First-principles data

| Crystal | Symmetry | System | Method | Remark | Result | experiment |
|---|---|---|---|---|---|---|
| cubic Al20Ga4Fe7 | Pm-3, no. 200 | temperature: 300 | Boltzmann equation in r2SCAN | - | isotropic average of the lattice thermal conductivity at room temperature at the r2SCAN level 1.54 W m-1 K-1; lattice thermal conductivity along the least conductive direction at room temperature (BTE, r2SCAN) 1.54 W m-1 K-1; lattice thermal conductivity anisotropy ratio κ_max/κ_min at room temperature (BTE, r2SCAN) 1.00; average phonon broadening relative to mode frequency at room temperature from the BTE with the r2SCAN functional 3.84 %; wave-like tunneling fraction of the lattice thermal conductivity at room temperature from the Boltzmann transport equation with r2SCAN 40.59 % | - |
| alpha-elemental tin | Fd-3m, no. 227 | - | r2SCAN+rVV10 | - | elastic stiffness coefficient c33 68.8 GPa; elastic stiffness coefficient c44 33.0 GPa; elastic stiffness coefficient c66 33.0 GPa | C44 = 36.2 GPa (inelastic neutron scattering) |
| orthorhombic Sn2OFBr | Cmme, no. 67 | (110)-oriented surface, film thickness 7.7 Å | HISS | - | CBM depth below vacuum 2.97 eV | - |
| cubic lanthanum orthoferrite (LaFeO3) | Pm-3m, no. 221 | same cell size and shape as LaAlO3 | r2SCAN meta-GGA | - | mean nearest-neighbour distance 2.049 angstrom; Fe-site bond length averaged over the 6 nearest neighbours 1.892 angstrom | - |
| tetragonal Ni2ThB2C | I4/mmm, no. 139 | - | r2SCAN meta-GGA | - | L* 77; colour parameter a* -3; CIE b* 2; chroma C* 4 | - |
| monoclinic In2BaAs2 | P2/m, no. 10 | - | HSE06+SOC | - | undoped thermopower S at 600 K with relaxation time inversely proportional to the DOS -554 μV K⁻¹; undoped thermopower S at 900 K with relaxation time inversely proportional to the DOS -374 μV K⁻¹ | - |
| hexagonal Cu2Ba2SbAs | P-6m2, no. 187 | - | r2SCAN+rVV10 | - | 5p orbital population per Sb atom (occupied states) 4.7; occupied Sb 5p band center relative to the Fermi level -2.60 eV; 4s orbital population per As atom (occupied states) 1.8; occupied As 4s band center relative to the Fermi level -10.81 eV; 4p orbital population per As atom (occupied states) 4.7; occupied As 4p band center relative to the Fermi level -2.82 eV | - |
| tetragonal FeCu2O4 | I4_1/amd, no. 141 | - | r2SCAN+U | - | reflectance at 450 nm 25 %; reflectance at 550 nm 24 %; reflectance at 633 nm 21 %; reflectance at 650 nm 21 % | - |
| orthorhombic MoTi2Hf | Immm, no. 71 | - | r2SCAN meta-GGA | - | 44 component of the elastic stiffness tensor in Voigt notation 57.5 GPa; 55 component of the elastic stiffness tensor in Voigt notation 58.7 GPa; 66 component of the elastic stiffness tensor in Voigt notation 54.1 GPa | - |
| tetragonal Ca8P5Cl | I-4, no. 82 | - | r2SCAN shifted to the HSE06 gap | - | long-wavelength refractive index 2.66; electronic dielectric constant 7.07; real refractive index (589 nm) 3.03; long-wavelength Δn 0.035; optical anisotropy Δn (589 nm) 0.069; direct absorption edge (α = 1 μm⁻¹) 2.57 eV | - |
| triclinic CuScLu2O6 | P-1, no. 2 | - | HSE06+BSE | doubtful | EB of the lowest-lying direct exciton 0.961 eV | - |
| Fd-3m Ge(100) on F-43m ErNiSb(100) | - | - | r2SCAN+rVV10 with HSE06 band edges | 4f levels left out | valence band discontinuity ΔEv (positive if higher in Ge) 0.164 eV; conduction band discontinuity ΔEc (positive if higher in Ge) 0.438 eV | - |
| orthorhombic Zn2Au2Ba3 | Immm, no. 71 | - | r2SCAN meta-GGA | - | ωp 3.17 eV; √⟨v_F²⟩ 4.22 ×10⁵ m/s; λ × ρ0 23.0 ×10⁻¹⁶ Ω m²; smallest intraband plasma frequency 2.68 eV; maximum Drude plasma frequency 3.70 eV; resistivity × MFP along the best axis 18.4 ×10⁻¹⁶ Ω m² | - |
| orthorhombic Cu2AgF8 | I222, no. 23 | - | r2SCAN meta-GGA | - | mean Ag spin magnetic moment including the spin polarization it induces 1 Bohr magnetons | - |
| monoclinic VGdO3 | Pc, no. 7 | - | r2SCAN+U shifted to the HSE06 gap | - | n(589 nm) at 25° from the a axis 2.35; refractive index at 589 nm for light polarized along b 2.38; n (λ = 589 nm, E at 26° to c) 2.41 | - |
| monoclinic InNb2Ti4 | C2/m, no. 12 | - | r2SCAN meta-GGA | - | average volume of titanium atoms by Bader partitioning 14.6 Å3; average volume of niobium atoms by Bader partitioning 21.6 Å3; average volume of indium atoms by Bader partitioning 26.2 Å3 | - |
| orthorhombic Au10MgSr | Pmmm, no. 47 | - | r2SCAN meta-GGA | - | L* 83; colour parameter a* -1; CIE b* 13; chroma C* 13 | - |
| monoclinic Y2Ba2O5 | C2/m, no. 12 | (010)-oriented surface, Y2Ba2O5 termination above Y2Ba2O5 | r2SCAN meta-GGA | - | position of filled surface states above the valence band edge 0.16 eV; onset of empty surface states below the bulk CB edge 0.31 eV; direction-averaged surface stress (tensile positive) 1.2 N/m | - |
| pectolite (NaCa2Si3O9H) | - | - | r2SCAN shifted to the HSE06 gap | - | n(589 nm) at 17° from the a axis 1.60; n (λ = 589 nm, E at 26° to c) 1.61; 589 nm refractive index along an indicatrix axis inclined at 4° to b 1.63 | - |
| hexagonal YBaSi4N7 | P6_3mc, no. 186 | - | r2SCAN meta-GGA | - | 2p orbital population per N atom (occupied states) 4.5; centroid of the occupied N 2p PDOS (E_VBM = 0) -3.16 eV | - |
| orthorhombic La2SiO4Se | Pbcm, no. 57 | (001)-oriented surface, a half-occupied layer of LaSe termination above O | r2SCAN meta-GGA | - | onset of empty surface states below the bulk CB edge 0.15 eV; direction-averaged surface stress (tensile positive) 1.0 N/m | - |
| non-crystalline tin gallium indium oxide (Ga/(Sn+Ga+In) = 0.38, In/(Sn+Ga+In) = 0.16) | - | - | r2SCAN with HSE06's shift | a learned potential made the glass | optical constant n at 633 nm 2.033 | - |
| monoclinic HfTl2Se3 | P2_1/m, no. 11 | Hf_{i} defect, in the growth regime where the defect forms most readily | r2SCAN+rVV10 with HSE06 band edges | further charges may be stable | E_f(q = +4, EF = E_VBM) 1.56 eV; E_f(q = +3, EF = E_VBM) 1.67 eV; E_f(q = +2, EF = E_VBM) 2.04 eV; E_f(q = +1, EF = E_VBM) 2.94 eV | - |
| orthorhombic Au3Pd2Ca8 | Cmmm, no. 65 | - | r2SCAN meta-GGA | - | ωp 2.64 eV; √⟨v_F²⟩ 3.62 ×10⁵ m/s; λ × ρ0 29.0 ×10⁻¹⁶ Ω m²; smallest intraband plasma frequency 2.49 eV; maximum Drude plasma frequency 2.76 eV; resistivity × MFP along the best axis 26.4 ×10⁻¹⁶ Ω m² | - |